Calculated properties

1. Rb3K2AuBi2 (space group R-3m): r²SCAN+SOC SOC-corrected r2SCAN band gap 0.39 eV
2. rhombohedral Sb₂TeSe₂ (space group R3̄m, #166): r²SCAN+SOC SOC-corrected r2SCAN band gap 0.34 eV
3. tetragonal K₂Rb₂OAt₂ (space group I4/mmm, #139): r²SCAN+SOC SOC-corrected r2SCAN band gap 1.34 eV
4. monoclinic MoSc₂Sr₃O₉ (space group C2/m, #12): r²SCAN+SOC SOC-corrected r2SCAN band gap 2.22 eV
5. monoclinic AlCeKS₄ (space group P2₁/m, #11): r²SCAN+SOC SOC-corrected r2SCAN band gap 0.45 eV
6. hexagonal SnSeS (space group P6₃mc, #186): r²SCAN+SOC SOC-corrected r2SCAN band gap 0.94 eV [experimental value: SnSeS (alloy, P-3m1): band gap 1.59 eV (nanostructure, diffuse reflectance)]
7. cubic Na₂KSb (space group Fm3̄m, #225): r²SCAN+SOC SOC-corrected r2SCAN band gap 1.35 eV [experimental value: band gap 1.0 eV]
8. tetragonal Cs₅Br₄F (space group I4, #79): r²SCAN+SOC SOC-corrected r2SCAN band gap 4.79 eV
9. VO2F (space group Pnma): r²SCAN+SOC SOC-corrected r2SCAN band gap 2.75 eV
10. monoclinic CuY₃Se₆ (space group P2₁/m, #11): r²SCAN+SOC SOC-corrected r2SCAN band gap 0.91 eV
11. rhombohedral ordered Bi₂Te₁.₅S₁.₅ (space group R3m, #160): r²SCAN+SOC SOC-corrected r2SCAN band gap 0.00 eV [experimental value: Bi2Te1.5S1.5 (alloy, R-3m): band gap 0.2 eV (ARPES at 10-80 K)]
12. monoclinic C₆H₂N₃Cl₃ (space group P2₁, #4): r²SCAN+SOC SOC-corrected r2SCAN band gap 3.30 eV
13. triclinic WTi₃Bi₆O₁₈ (space group P1, #1): r²SCAN+SOC SOC-corrected r2SCAN band gap 2.68 eV
14. monoclinic C₇H₄OCl₂ (space group P2₁, #4): r²SCAN+SOC SOC-corrected r2SCAN band gap 2.80 eV
15. Rb2Na3Br5 (space group C2/m): r²SCAN+SOC SOC-corrected r2SCAN band gap 4.62 eV
16. Sc2S3-type lutetium sesquiselenide: r²SCAN+SOC SOC-corrected r2SCAN band gap 1.39 eV